At the r2SCAN+rVV10 level, C4H10DyN3O12 in P-1 shows a volume of 9.4 Å³/atom. When it is measured, the volume is 9.94 Å³/atom (296 K, diffraction).

According to DFT-r2SCAN, Rh1 Y1 Zn1 in Pnma has a mean Bader basin volume (Y) of 15.2 Å³, a mean Bader basin volume (Rh) of 24.6 Å³ and a mean Bader basin volume (Zn) of 16.2 Å³.

At the r2SCAN+U level, Mn1 O4 Rb2 Sn1 in I-4 shows a computed band gap of 1.44 eV.

At the r2SCAN+rVV10 level, Mn1 Se5 Zn4 in I-4 shows an energy above hull of 14 meV/atom, a cohesive energy of 3.20 eV/atom and a density of 5.15 g/cm³. Measurements on Zn0.8Mn0.2Se (alloy, wurtzite, P63mc) find a density of 5.0685 g/cm³ (X-ray density, X-ray diffraction).

At the r2SCAN+rVV10 level, the 237Np Mössbauer spectrum of Rb3Dy3NpS8 in R-3m shows an isomer shift against NpAl2 (Np) of -5 mm/s.

At the DFT-r2SCAN level, CoGe3 in I41/acd shows a formation energy of 0.09 eV/atom.

According to DFT-r2SCAN, Sc1 Zn8 in I4/mmm has a unscreened plasma energy of free electrons of 5.63 eV, a least unscreened plasma energy over polarisations of 4.95 eV, a lowest plasmon of 12.83 eV, a plasmonic quality −ε1/ε2 at 633 nm of 0.82, a sunlight absorbed by an opaque piece of 26 % and a daylight through a 10 nm film of 15 %.

At the r2SCAN+rVV10 level, TlAgSn2Te2 in P3m1 shows a density of 6.42 g/cm³, an energy above competing phases of 131 meV/atom, a cohesive energy of 3.01 eV/atom and a states at Fermi level of 0.07 per eV per atom.

According to DFT-HSE06, Ag2CdGeTeSe3 in Cm has a computed band gap of 0.69 eV.

According to DFT (LDA), Al2 Co2 Si1 Sn1 in Imma has a computed band gap of 0.00 eV.

At the DFT-PBEsol level, Y2Cu3Al in R-3m shows a formation energy of -0.31 eV/atom.

According to r2SCAN with HSE06 band edges, HfO2 with a Mg3Ir overlayer (remark: a learned potential made the glass; doubtful) has a hole barrier of 4.56 eV.

According to DFT-r2SCAN, the LaS/α-Ga2O3 (0001) interface has an interface energy of -2.54 J/m².

According to optB88-vdW, La4 N2 Te3 in C2/c (remark: doubtful) has a hole mass (harmonic mean over directions) of 0.831 m_e.

At the DFT-HSE06 level, H(i) in columbite-type MgV2O6 shows a transition level above valence band (+1/0) of 2.31 eV and a transition level below conduction band (+1/0) of 1.26 eV.

According to DFT-PBEsol, Au1 Ca2 Ni2 in Immm (at the lattice parameters of Ca2RhNi2) has a density of states within about 0.2 eV of the Fermi level of 0.567 states/eV per atom, a Drude plasma energy (mean over directions) of 3.889 eV and a resistivity times mean free path, ρλ (mean over directions) of 15.35 10⁻¹⁶ Ω m².

At the HSEsol level, CdAlSiAs3 in C2221 shows an electronic permittivity of 9.85, a lowest optical vibration at Γ of 51 cm⁻¹ and a highest vibration at Γ, with the longitudinal shift of 429 cm⁻¹.

At the r2SCAN+SOC level, zinc-blende BP in F-43m shows a undoped conductivity over relaxation time (900 K) of 0.0033 ×10¹⁸ per Ω m s.

At the PBE0 level, Ir1 Na1 Te2 in P63/mmc shows a computed band gap of 1.70 eV.

According to r2SCAN+rVV10, B4 H16 Li1 Y1 in P-42m has a nearest neighbours (B–H) of 1.20 Å, a nearest neighbours (Li–H) of 2.03 Å and a nearest neighbours (Y–H) of 2.30 Å.

At the r2SCAN+U shifted to the HSE06 gap level, Fe3VSb2(PO4)6 in P1 shows a refractive index at 589 nm (at 57° from a) of 1.84, a refractive index at 589 nm (at 27° from b) of 1.85 and a refractive index at 589 nm (perpendicular to the ab plane) of 1.94.

At the DFT-r2SCAN level, Co6 Ni1 Rh1 in P-6m2 shows a mean Bader basin volume (Co) of 10.5 Å³, a mean Bader basin volume (Ni) of 11.3 Å³ and a mean Bader basin volume (Rh) of 14.7 Å³.

According to r2SCAN+rVV10, Cu1 O2 Sr1 in Cmcm (-2% axial strain in the [010] direction) has a density of states within about 0.2 eV of the Fermi level of 0.361 states/eV per atom, a spin polarisation near the Fermi level of -64.98 %, a largest spin moment on one atom of 0.564 μB, an energy relative to the unstrained cell of 2.097 meV/atom and a uniaxial stress, positive in tension of -2.560 GPa.

At the DFT-r2SCAN level, the (10-10) surface of Hf2Ta2AlC3 in P63/mmc shows a surface energy of 2.21 J/m2.